Crystal	Space group	System	expt.	Functional	Remark	Result
FrNa2	Imma	-	-	r2SCAN	-	calculated density 2.38 g/cm3; Fermi-level density of states 0.542 per eV per atom
TaSi3C4	P3m1	-	-	PBE	-	DOS within ~0.2 eV of E_F 0.297 states/eV per atom
BaPb2TeO6	R3	-	-	r2SCANh	-	net magnetic moment μ 0.0 μB per atom
Sr2ScGaO5	Ima2	-	-	r2SCAN	-	bulk modulus B_0 123 GPa
rhombohedral potassium metaniobate	R3m	-	-	PBE	-	effective mass of electrons 0.76 m0
Na5VO4F2	P21	-	-	r2SCAN	-	calculated density 2.59 g/cm3; signed distance to the hull of all other phases (positive above) 37 meV/atom; E_coh per atom 4.44 eV atom⁻¹
EuMgAsF	P4/nmm	-	-	r2SCAN	-	calculated density 5.55 g/cm3; signed distance to the hull of all other phases (positive above) 22 meV/atom; E_coh per atom 4.14 eV atom⁻¹; Fermi-level density of states 0.05 per eV per atom
ordered Ga0.5Al1.5O3	R3	-	-	HSE06	-	net magnetic moment μ 0.0 μB per atom
Au2BiI	P3m1	-	-	r2SCAN	-	net magnetic moment μ 0.0 μB per atom
CeCl2F6	C2/m	-	-	r2SCAN+rVV10	-	electric field gradient V_zz at the Cl site 79.85 10²¹ V/m²; chlorine quadrupole asymmetry parameter 0.04; ³⁵Cl NQR frequency 78.89 MHz; ³⁵Cl quadrupolar coupling constant C_Q 157.75 MHz
HfZr2C3	I4/mmm	-	-	PET-OMAD-S (machine-learned potential)	-	Voigt–Reuss–Hill shear modulus 145.8 GPa; Hill Young's modulus E_H 360.4 GPa; elastic tensor component C11 416.6 GPa; elastic tensor component C12 175.6 GPa; elastic tensor component C13 90.49 GPa; elastic tensor component C33 498.3 GPa
AuIn2Sn	P-6m2	cell parameters taken from AuAg2Sn	-	r2SCAN	-	bulk resistivity × MFP, c direction 7.524 10⁻¹⁶ Ω m²
Ba2AgTeO6	I4/m	-	-	r2SCAN	-	calculated density 6.84 g/cm3; signed distance to the hull of all other phases (positive above) -7 meV/atom; E_coh per atom 4.51 eV atom⁻¹
NbVSi	P3m1	-	-	AM05	doubtful: it includes the strain energy of another functional's geometry	ΔE_f 0.0 eV atom⁻¹
SrFeSi2O6	Cmcm	-	-	r2SCAN+U	-	largest atomic magnetic moment 3.43 Bohr magnetons; saturation magnetic polarisation J_s 0.00 T; energy by which FM order is favored over the best competing order -3 meV per magnetic atom
alpha-cristobalite-like carbon dioxide	P41212	(1 0 1)-oriented surface, thickness t = 9.9 Å	-	r2SCAN	-	E_vac − E_CBM 4.3 eV
Cu2ZrCl6	P-3	-	-	r2SCAN	-	bulk modulus B_0 12 GPa
GaAl2N3	I4/mmm	+3% axial strain in the [100] direction	GaAl2N3 (alloy, P63mc): band gap 4.87 eV (film, optical transmittance and reflectance)	LDA	-	computed band gap 2.2 eV
MoTaW2	P4/mmm	-	-	PBEsol	-	θ_D from elastic constants 364.3 K
ThOBr2	P63/mmc	-	-	rev-vdW-DF2	-	volume per atom 25 Å3/atom
ZnSi3P4	P2/m	-	-	r2SCAN+rVV10	-	volume per atom 21 Å3/atom
Na3AlAs2	Ibam	-	-	r2SCAN+rVV10	-	volume per atom 24 Å3/atom
AgCuAl2	P3m1	-	-	PBEsol	-	in-plane ρλ product 10.75 10⁻¹⁶ Ω m²; bulk resistivity × MFP, c direction 11.99 10⁻¹⁶ Ω m²; isotropic Poisson ratio (VRH) 0.371; polycrystalline longitudinal sound velocity 4.875 km s⁻¹; transverse wave speed c_T in a polycrystalline solid 2.209 km s⁻¹; θ_D from elastic constants 300.9 K
YGaSeO6	P312	-	-	r2SCAN	-	ΔE_f -2.0 eV atom⁻¹
Li7NBr4	Imm2	-	-	r2SCAN+rVV10	-	net magnetic moment μ 0.0 μB per atom
AuCu	P4/mmm	on the lattice of NiCu	-	r2SCAN	-	DOS within ~0.2 eV of E_F 0.190 states/eV per atom; Fermi-surface average of v_F 13.69 10⁵ m/s
BaLaCoO4	P4/nmm	-	-	r2SCAN	-	ΔE_f -2.6 eV atom⁻¹
KAlSiS4	P422	-	-	r2SCAN	-	calculated density 2.01 g/cm3; E_coh per atom 4.23 eV atom⁻¹
Eu2IrGa	Amm2	-	-	r2SCAN	-	largest atomic magnetic moment 6.83 Bohr magnetons; saturation magnetic polarisation J_s 1.63 T; absolute spin polarisation at the Fermi level 50 %; energy by which FM order is favored over the best competing order 19 meV per magnetic atom
TiCuCoAl	P4mm	-	-	PBEsol	-	θ_D from elastic constants 474.3 K
CaEuPb	Pnma	-	-	r2SCAN	-	largest atomic magnetic moment 6.98 Bohr magnetons; saturation magnetic polarisation J_s 0.00 T; absolute spin polarisation at the Fermi level 0.0 %; energy by which FM order is favored over the best competing order -1 meV per magnetic atom
ordered SnSe0.5S1.5	P-3m1	atomically thin sheet, 2 monolayers	-	r2SCAN+D3(BJ)	-	cleavage energy 0.3 J/m^2